{"compound": "Mg4AuSn2", "space_group": "Cmmm, #65", "method": "r²SCAN", "formation energy relative to the convex hull [meV atom⁻¹]": 142, "atomization energy per atom [eV atom⁻¹]": 2.61, "Fermi-level density of states [per eV per atom]": 0.36, "bare electronic specific heat coefficient γ [mJ/(mol K²)]": 5.88, "ρ [g/cm3]": 5.59, "formation energy with SOC [eV atom⁻¹]": -0.221}
{"compound": "Zr4InC2Bi", "space_group": "P-6m2, #187", "method": "r²SCAN", "formation energy relative to the convex hull [meV atom⁻¹]": 17, "atomization energy per atom [eV atom⁻¹]": 6.12, "Fermi-level density of states [per eV per atom]": 0.27, "bare electronic specific heat coefficient γ [mJ/(mol K²)]": 5.04, "ρ [g/cm3]": 7.96, "formation energy with SOC [eV atom⁻¹]": -0.783}
{"compound": "SnNi3", "space_group": "I4/mmm", "method": "PBEsol+DMFT", "electronic specific heat coefficient [mJ/(mol K²)]": 11.020, "measured": "SnNi3 (P63/mmc): Sommerfeld coefficient = 9 mJ/(mol K²) (from the heat capacity, on a polycrystal)"}
{"compound": "Ba2LaHfO6", "space_group": "C2/m, #12", "method": "r²SCAN", "formation energy relative to the convex hull [meV atom⁻¹]": 127, "atomization energy per atom [eV atom⁻¹]": 6.36, "Fermi-level density of states [per eV per atom]": 0.65, "bare electronic specific heat coefficient γ [mJ/(mol K²)]": 15.3, "ρ [g/cm3]": 6.85, "formation energy with SOC [eV atom⁻¹]": -3.221}
{"compound": "Ba2MgSn6", "space_group": "P-3m1", "method": "r²SCAN", "formation energy relative to the convex hull [meV atom⁻¹]": 35, "atomization energy per atom [eV atom⁻¹]": 3.29, "Fermi-level density of states [per eV per atom]": 0.40, "bare electronic specific heat coefficient γ [mJ/(mol K²)]": 8.46, "ρ [g/cm3]": 6.13, "formation energy with SOC [eV atom⁻¹]": -0.474}
{"compound": "La2Ni4GeSb3", "space_group": "P-4m2", "method": "r²SCAN", "formation energy relative to the convex hull [meV atom⁻¹]": 13, "atomization energy per atom [eV atom⁻¹]": 4.55, "Fermi-level density of states [per eV per atom]": 0.49, "bare electronic specific heat coefficient γ [mJ/(mol K²)]": 11.4, "ρ [g/cm3]": 8.13, "formation energy with SOC [eV atom⁻¹]": -0.748}
{"compound": "CuInZrTe3", "space_group": "Cmcm, #63", "method": "r2SCAN+rVV10", "formation energy relative to the convex hull [meV atom⁻¹]": 50, "atomization energy per atom [eV atom⁻¹]": 4.00, "Fermi-level density of states [per eV per atom]": 0.04, "bare electronic specific heat coefficient γ [mJ/(mol K²)]": 0.54, "ρ [g/cm3]": 6.70, "formation energy with SOC [eV atom⁻¹]": -0.616}
{"compound": "SmNiSi", "space_group": "I4_1md, #109", "method": "PBEsol+DMFT", "electronic specific heat coefficient [mJ/(mol K²)]": 6.012}